Computed values

Fe1 Mo1 Nb1 O6 (P42nm) / r²SCAN+U / V_zz(Mo) -0.82 ×10²¹ V/m² / EFG asymmetry parameter η at the Mo site 0.53 / magnitude of C_Q(Mo) 0.434 MHz / highest Mo NQR frequency 0.124 MHz
B3 Cr1 Mn1 (Cmcm) / DFT (r2SCAN) / V_zz(Cr) 2.29 ×10²¹ V/m² / EFG asymmetry parameter η at the Cr site 0.36 / magnitude of C_Q(Cr) 8.31 MHz / highest Cr NQR frequency 4.24 MHz / V_zz(Mn) -0.89 ×10²¹ V/m² / EFG asymmetry parameter η at the Mn site 0.57
Au2 Cu3 Si1 (Cm) / DFT (r2SCAN) / V_zz(Si) -2.66 ×10²¹ V/m²
Al1 La1 N1 Pt1 (P4/nmm) / DFT (r2SCAN) / V_zz(La) -10.3 ×10²¹ V/m² / EFG asymmetry parameter η at the La site 0.00 / magnitude of C_Q(La) 51.1 MHz / highest La NQR frequency 10.9 MHz / V_zz(Al) -3.36 ×10²¹ V/m² / EFG asymmetry parameter η at the Al site 0.00
Ag1 Br6 Mn2 Tl1 (C2/c) / r²SCAN+U+rVV10 / V_zz(Tl) -7.30 ×10²¹ V/m² / EFG asymmetry parameter η at the Tl site 0.12 / V_zz(Ag) -8.28 ×10²¹ V/m² / EFG asymmetry parameter η at the Ag site 0.01 / V_zz(Mn) 1.19 ×10²¹ V/m² / EFG asymmetry parameter η at the Mn site 0.84
F1 Fe1 I6 Na4 (F-43m) / r²SCAN+U+rVV10 / V_zz(I) 40.9 ×10²¹ V/m² / EFG asymmetry parameter η at the I site 0.54 / magnitude of C_Q(I) 680 MHz / highest I NQR frequency 194 MHz / V_zz(F) 0.00 ×10²¹ V/m²
calcium magnesium metasilicate (C2/c) / DFT (r2SCAN) / V_zz(Ca) 2.48 ×10²¹ V/m² / EFG asymmetry parameter η at the Ca site 0.03 / magnitude of C_Q(Ca) 2.45 MHz / highest Ca NQR frequency 0.524 MHz / V_zz(Mg) -3.83 ×10²¹ V/m² / EFG asymmetry parameter η at the Mg site 0.08 [measured: field gradient asymmetry 0.75 (for Mg, by magic-angle-spinning NMR, on a powder)]
Al2 Br1 I1 S2 (Cm) / r²SCAN+rVV10 / V_zz(I) 52.5 ×10²¹ V/m² / EFG asymmetry parameter η at the I site 0.34 / magnitude of C_Q(I) 874 MHz / highest I NQR frequency 257 MHz / V_zz(Br) 31.9 ×10²¹ V/m² / EFG asymmetry parameter η at the Br site 0.20
Bi1 Os1 Se1 (P21/c) / DFT (r2SCAN) / V_zz(Bi) 89.7 ×10²¹ V/m² / EFG asymmetry parameter η at the Bi site 0.15 / magnitude of C_Q(Bi) 915 MHz / highest Bi NQR frequency 152 MHz / V_zz(Se) 5.32 ×10²¹ V/m² / EFG asymmetry parameter η at the Se site 0.50
CaIr4Zn8 (I4/mmm) / DFT (r2SCAN) / V_zz(Ca) 2.44 ×10²¹ V/m² / EFG asymmetry parameter η at the Ca site 0.00 / magnitude of C_Q(Ca) 2.40 MHz / highest Ca NQR frequency 0.515 MHz
Ga4 Na1 (I4/mmm) / DFT (r2SCAN) / V_zz(Na) 0.24 ×10²¹ V/m² / EFG asymmetry parameter η at the Na site 0.00 / magnitude of C_Q(Na) 0.604 MHz / highest Na NQR frequency 0.302 MHz
Ca1 F6 Sr1 Zn1 (P-31c) / DFT (r2SCAN) / V_zz(F) 4.81 ×10²¹ V/m² / EFG asymmetry parameter η at the F site 0.49
RbCd(CO3)F (P-6c2) / DFT (r2SCAN) / V_zz(Rb) -4.59 ×10²¹ V/m² / EFG asymmetry parameter η at the Rb site 0.00 / magnitude of C_Q(Rb) 14.8 MHz / highest Rb NQR frequency 7.41 MHz / V_zz(Cd) 1.96 ×10²¹ V/m² / EFG asymmetry parameter η at the Cd site 0.00
Ba1 O6 Pt1 W1 (P312) / DFT (r2SCAN) / V_zz(Ba) -10.2 ×10²¹ V/m² / EFG asymmetry parameter η at the Ba site 0.00 / magnitude of C_Q(Ba) 58.2 MHz / highest Ba NQR frequency 29.1 MHz / V_zz(W) 14.6 ×10²¹ V/m² / EFG asymmetry parameter η at the W site 0.00
Al5 Pt2 Sr1 (Immm) / DFT (r2SCAN) / V_zz(Sr) 8.03 ×10²¹ V/m² / EFG asymmetry parameter η at the Sr site 0.27 / magnitude of C_Q(Sr) 59.2 MHz / highest Sr NQR frequency 9.82 MHz
C12H12ErNaO12 (C2221) / r²SCAN+rVV10 / V_zz(Na) -0.64 ×10²¹ V/m² / EFG asymmetry parameter η at the Na site 0.24 / magnitude of C_Q(Na) 1.62 MHz / highest Na NQR frequency 0.817 MHz
O7 Sr1 V3 (Pnma) / r²SCAN+U / V_zz(Sr) 6.65 ×10²¹ V/m² / EFG asymmetry parameter η at the Sr site 0.81 / magnitude of C_Q(Sr) 49.0 MHz / highest Sr NQR frequency 7.71 MHz
Bi2 Rh1 Y1 (P4/nmm) / r²SCAN+rVV10 / V_zz(Y) -2.31 ×10²¹ V/m² / EFG asymmetry parameter η at the Y site 0.00 / V_zz(Rh) -1.95 ×10²¹ V/m² / EFG asymmetry parameter η at the Rh site 0.00
SrLaAu4 (Immm) / DFT (r2SCAN) / V_zz(Sr) -2.21 ×10²¹ V/m² / EFG asymmetry parameter η at the Sr site 0.76 / magnitude of C_Q(Sr) 16.3 MHz / highest Sr NQR frequency 2.59 MHz / V_zz(La) -5.53 ×10²¹ V/m²
Ho2 In1 (P63/mmc) / DFT (r2SCAN) / V_zz(In) 1.76 ×10²¹ V/m² / EFG asymmetry parameter η at the In site 0.00 / magnitude of C_Q(In) 32.9 MHz / highest In NQR frequency 5.48 MHz
B12 Mg1 Sr1 (P4/mmm) / DFT (r2SCAN) / V_zz(Sr) 0.193 ×10²¹ V/m² / EFG asymmetry parameter η at the Sr site 0.00 / magnitude of C_Q(Sr) 1.42 MHz / highest Sr NQR frequency 0.237 MHz / V_zz(Mg) -0.043 ×10²¹ V/m² / EFG asymmetry parameter η at the Mg site 0.00
bismuth selenoiodide (Pnma) / r²SCAN+rVV10 / V_zz(Bi) -30.4 ×10²¹ V/m² / EFG asymmetry parameter η at the Bi site 0.18 / magnitude of C_Q(Bi) 310 MHz / highest Bi NQR frequency 51.6 MHz / V_zz(Se) 10.5 ×10²¹ V/m² / EFG asymmetry parameter η at the Se site 0.90
Li1 O4 Pt1 Rh1 (Imma) / DFT (r2SCAN) / V_zz(Li) 0.041 ×10²¹ V/m² / EFG asymmetry parameter η at the Li site 0.98 / magnitude of C_Q(Li) 0.039 MHz / highest Li NQR frequency 0.023 MHz / V_zz(Rh) 4.18 ×10²¹ V/m² / EFG asymmetry parameter η at the Rh site 0.83
La1 Mg10 Sr1 (Pmmm) / DFT (r2SCAN) / V_zz(Sr) 0.85 ×10²¹ V/m² / EFG asymmetry parameter η at the Sr site 0.83 / magnitude of C_Q(Sr) 6.25 MHz / highest Sr NQR frequency 0.981 MHz / V_zz(La) 1.24 ×10²¹ V/m² / EFG asymmetry parameter η at the La site 0.06